Calculated properties

## Cs2RhBr5 [P4/mmm]
SCAN+rVV10 results
remark: doubtful
density of states within about 0.2 eV of the Fermi level: 0.808 states/eV per atom

## Nb3Si2 [P4/mbm]
WC results
density of states within about 0.4 eV of the Fermi level: 0.599 states/eV per atom

## Cs3Nb2Br9 (0001) [P6_3/mmc], top layer Cs, then 3 Br, from the bulk band edges
r2SCAN+rVV10 results
surface ionization energy: 4.40 eV

## LaYAu2Bi4 [P4mm]
r2SCAN+rVV10 results
field gradient Vzz (La): -0.83 ×10²¹ V/m²
field gradient's asymmetry (La): 0.00
quadrupole coupling size (La): 4.14 MHz
highest NQR line (La): 0.888 MHz
field gradient Vzz (Y): -1.75 ×10²¹ V/m²
field gradient's asymmetry (Y): 0.00

## RbLaW2O8 [C2/m], oxygen-site fluorine (F_O), site 4i at 0.08 0 0.91
r2SCAN with HSE06 band edges results
emission width at 300 K (hole capture at charge 0): 0.68 eV

## SnPb4SeTe4 [I4/mmm]
HSE06 hybrid DFT results
calculated band gap: 0.79 eV

## Sc3ZnAl2 [P4/mmm], +1.5% biaxial strain in the (110) plane
HSE06 hybrid DFT results
lowest optical phonon at the zone centre (negative if imaginary): 116.5 cm⁻¹

## BaTa2O6 [P-31m], Cl on O's site, in the growth that favours it most
r2SCAN with HSE06 band edges results
remark: further charges may be stable
formation energy with Fermi level at valence band top (charge +1): -2.55 eV

## ScZrIn [I4mm]
HSE06 hybrid DFT results
elastic Debye temperature: 312.6 K

## Sc6NiIr5 [Cmmm]
r2SCAN meta-GGA results
plasma frequency: 3.15 eV
rms Fermi velocity: 4.43 ×10⁵ m/s
resistivity times mean free path: 23.4 ×10⁻¹⁶ Ω m²
lowest plasma frequency: 2.79 eV
highest plasma frequency: 3.44 eV
resistivity times mean free path along best axis: 20.0 ×10⁻¹⁶ Ω m²

## Rb2SrTa2O7 [I4/mmm]
r2SCAN meta-GGA results
gap slope with pressure: 8.1 meV/GPa
calculated gap slope with log volume: -0.71 eV
calculated least direct gap slope with log volume: 0.40 eV
hydrostatic bulk modulus: 86.7 GPa

## Ga2Te2S [Imm2]
r2SCAN meta-GGA results
refractive indices for light polarised (along a): 2.888
refractive indices for light polarised (along b): 2.876
refractive indices for light polarised (along c): 2.690

## LiBeSbO4 [Pnma]
r2SCAN+rVV10 results
density: 5.11 g/cm³
energy above competing phases: 20 meV/atom
cohesive energy: 5.02 eV/atom

## Ti2PdPtCu2Al2 [P-4m2]
r2SCAN meta-GGA results
resistivity times mean free path along worst axis: 24.3 ×10⁻¹⁶ Ω m²

## 3R-MoS2 [R3m], sulfur-site oxygen (O_S), site 3a at 0 0 0.25, in the growth that favours it most
r2SCAN+rVV10 with HSE06 band edges results
formation energy with Fermi level in mid gap: 0.47 eV

## TiZn2Si [P4/mmm], +2% biaxial strain in the (001) plane, other dimensions held
GGA-PBEsol results
density of states within about 0.2 eV of the Fermi level: 0.313 states/eV per atom
mean Fermi velocity: 6.106 10⁵ m/s
energy relative to the unstrained cell: 10.05 meV/atom
mean in-plane stress, positive in tension: 5.896 GPa

## BaSi2P2 [P4_2mc]
HSE06+SOC results
undoped conductivity over relaxation time (a, 900 K): 0.0021 ×10¹⁸ per Ω m s
undoped conductivity over relaxation time (c, 900 K): 0.0015 ×10¹⁸ per Ω m s

## HfPt6Sb [P4/mmm]
r2SCAN meta-GGA results
plasma frequency: 2.80 eV
rms Fermi velocity: 3.51 ×10⁵ m/s
resistivity times mean free path: 23.7 ×10⁻¹⁶ Ω m²
lowest plasma frequency: 1.96 eV
highest plasma frequency: 3.13 eV
resistivity times mean free path along best axis: 18.5 ×10⁻¹⁶ Ω m²

## Sr4MnTiO8 [Cmmm], at 600 K
r2SCAN+U results
cubic forces at classical thermal displacements percent of harmonic: 18
four phonon percent of heat carrying phonons scattering: 12
tunnelling percent of conductivity: 16

## Ba(C2H2O4)(C2O4)·2H2O [C2/c], electrons
r2SCAN+SOC results
remark: The electrons are so heavy that they may hop rather than move in bands, which the calculation assumes
Seebeck coefficient at 900 K (doping 1e+18 per cm³): -793 μV/K
Seebeck coefficient at 900 K (doping 1e+19 per cm³): -594 μV/K
Seebeck coefficient at 900 K (doping 1e+20 per cm³): -395 μV/K
Seebeck coefficient at 900 K (doping 1e+21 per cm³): -189 μV/K

## amorphous Ga34In33Zn33 oxide
r2SCAN+rVV10 results
remark: a learned potential made the glass
density: 5.93 g/cm³

## NiAs-type MgTe, +3% biaxial strain in the (11-20) plane, other dimensions held
GLLB-SC results
calculated band gap: 2.38 eV
experiment: unstrained MgTe (F-43m): band gap 3.5 eV (quoted in the Experimental column of Table 1)

## BaAg5Zn2 [Immm]
PET-OMat-S (machine-learned potential) results
volume: 21.9 Å³ per atom

## GeVTe3 [R-3]
r2SCAN+rVV10 results
density: 5.97 g/cm³